Simulation summary

Li₂TlI₂Cl (#121) by MACE-MPA-0 (machine-learned potential) → volume per atom 32.2 Å3/atom
C5H6ClN3 (P21/c) by r2SCAN+rVV10 → volume per atom 10.1 Å3/atom [measured: volume 10.92 Å³/atom (293 K, diffraction)]
LiIrS2 (R-3m) by SOGGA → volume per atom 15.5 Å3/atom
CaAu₂Si (#166) by HSE06 → volume per atom 21.3 Å3/atom
B2 RuGa (Pm-3m) by r2SCAN → volume per atom 13.5 Å3/atom [measured: volume 13.64 Å³/atom (diffraction)]
Sc₃AlCrN₅ (#8) by r2SCAN → volume per atom 10.6 Å3/atom
MgNiAl₅ (#123) by r2SCAN → volume per atom 16.1 Å3/atom
La2Ni6ZnGe (C2/m) by r2SCAN → volume per atom 16.7 Å3/atom
Ti₄Rh₂N (#227) by r2SCAN → volume per atom 13.8 Å3/atom
NaTlZnS2 (C2/m) by r2SCAN+SOC → volume per atom 24.5 Å3/atom
rock-salt scandium monoselenide by rSCAN → volume per atom 20.4 Å3/atom [measured: volume 20.09 Å³/atom (diffraction)]
Hf₃ZrCN₃ (#107) by r2SCAN → volume per atom 11.9 Å3/atom
Er2Co(SO4)2(TeO3)2 (P-1) by r2SCAN+U → volume per atom 13.4 Å3/atom
Na₃TlRh₂O₆ (#12) by r2SCAN → volume per atom 11.7 Å3/atom
Cu3N (Pm-3m), -1.5% uniaxial strain along [111] by CAM-B3LYP → volume per atom 14.0 Å3/atom [measured: unstrained Cu3N (Pm-3m): volume 13.87 Å³/atom (diffraction)]
RbPuVCl₆ (#163) by r2SCAN+U → volume per atom 32.5 Å3/atom